InAs(001)/Nb$_{3}$Ga$_{2}$ interface / r2SCAN with HSE06 band edges (remark: this method failed its lab check) / electron Schottky barrier: -0.41 eV / hole Schottky barrier: 0.66 eV
ScIr2 in R32, no spin / r²SCAN / crystal density: 14.36 g/cc / atomisation energy per atom: 6.91 eV/atom / Fermi-level density of states: 0.54 per eV per atom
Nb$_{3}$Te in Pm$\bar{3}$n, (100)-oriented surface, terminated by Nb$_{2}$Te over Nb / r²SCAN / work function Φ: 3.78 eV
Ta2ZnAl in I4/mmm / PBEsol (remark: doubtful) / ⟨v$_{F}$⟩: 4.837 10⁵ m/s
PdAgZnIn in F-43m / r²SCAN / average volume per atom: 16.6 Å3/atom
paramelaconite (Cu$_{4}$O$_{3}$), -1.6% equibiaxial strain in (110) / HSE06 (remark: doubtful) / theoretical band gap: 1.79 eV; vs measured: Cu4O3 (I41/amd): band gap 1.34 eV (film, UV-visible transmission)
UFeB$_{4}$ in Pbam, (010)-oriented surface / r2SCAN+rVV10 / work function Φ: 4.32 eV
RbNa$_{2}$TaSe$_{4}$ in I$\bar{4}$2m / r2SCAN+rVV10 / E$_{hull}$: 23 meV/atom / atomisation energy per atom: 3.98 eV/atom / crystal density: 4.22 g/cc / energy of formation including the spin-orbit interaction: -1.201 eV/atom
Cs3Na2I3Cl2 in I4/mmm / HSE06 / theoretical band gap: 4.75 eV
Ti$_{2}$O$_{3}$(0001) (R$\bar{3}$c) on a SrO(100) (Fm$\bar{3}$m) substrate / r2SCAN+rVV10 / d$_{min}$ (film–substrate): 1.82 Å / interfacial dipole energy: 1.93 eV
VCo$_{2}$Pb in Fm$\bar{3}$m / HSE12s (remark: doubtful) / min. optical phonon freq. at Γ (imag. as negative): 135.1 cm⁻¹
ordered In$_{0.25}$Al$_{0.75}$P$_{0.75}$As$_{0.25}$ in Pmm2 / r²SCAN / cell parameter a: 3.976 Å / length of lattice vector b: 3.976 Å / lattice parameter c: 11.27 Å / crystal density: 3.389 g/cc / ⟨d$_{NN}$⟩: 2.410 Å
BN in Fmm2 / r2SCAN+rVV10 / E$_{form}$: -1.41 eV/atom; vs measured: BN (phase not stated): formation enthalpy -1.3 eV/atom (298 K, mean of calorimetric and equilibrium measurements)
C14H8Br6 in P-1 / r2SCAN+rVV10 shifted to the HSE06 gap / n(589 nm) at 28° from the a axis: 1.82 / index of refraction at 589 nm for light polarized 49° from the c-axis: 2.06 / index of refraction at 589 nm for light polarized 48° from the c-axis: 2.19
a-La$_{18.6}$Si$_{17.9}$O$_{63.6}$ / r²SCAN (remark: a learned potential made the glass) / formation energy E$_{f}$: -3.369 eV/atom
Zn$_{3}$BeS$_{4}$ in R3m, electrons in the conduction band / HSE06 + spin-orbit coupling / thermopower at 600 K for a doping level of 1e+18 cm⁻³: -416 μV/K / thermopower at 600 K for a doping level of 1e+19 cm⁻³: -231 μV/K / thermopower at 600 K for a doping level of 1e+20 cm⁻³: -132 μV/K
MgTiNi in P4/nmm, temperature: 300 / Boltzmann equation in r2SCAN / mean ratio of phonon line width to phonon frequency at 300 K (DFT-BTE, r2SCAN): 1.40 % / relative coherence contribution to the lattice thermal conductivity at 300 K (BTE, r2SCAN): 4.00 %
BeAgAuGeO$_{4}$ in I$\bar{4}$ / SevenNet-0 (machine-learned potential) / average volume per atom: 12.4 Å3/atom
ordered HfS$_{1.5}$Te$_{0.5}$ in P3m1 / r2SCAN+D3(BJ) / E$_{form}$: -1.64 eV/atom
Ca$_{2}$CuIn in C2/m / r²SCAN / crystal density: 3.82 g/cc / E$_{compound}$ − E$_{competing}$ phases: 58 meV/atom / atomisation energy per atom: 2.93 eV/atom / Fermi-level density of states: 0.61 per eV per atom
Sr$_{4}$MnTiO$_{8}$ in Cmmm / r2SCAN+U shifted to the HSE06 gap / RI (long-wavelength limit): 2.10 / ion-clamped dielectric constant: 4.42 / index of refraction at 589 nm: 2.18 / birefringence in the long-wavelength limit: 0.034 / birefringence at 589 nm: 0.035 / Abbe no.: 19
Eu$_{2}$(CN$_{2}$)Cl$_{2}$ in C2/m / r²SCAN / average volume per atom: 20.5 Å3/atom; vs measured: volume 20.79 Å³/atom (diffraction)
NiAl(110) on top of Ta$_{2}$Si(112) / r2SCAN+rVV10 / work of interfacial separation per unit area: 3.31 J/m² / interfacial work of adhesion (bounded above by 2γ of the metal): 3.31 J/m² / contact angle (CA): 49 ° / interlayer distance at the interface: 1.89 Å
ZrZnGa in P6$_{3}$/mmc / r²SCAN / mean ε2 over 800–2500 nm (interband only, no Drude term): 21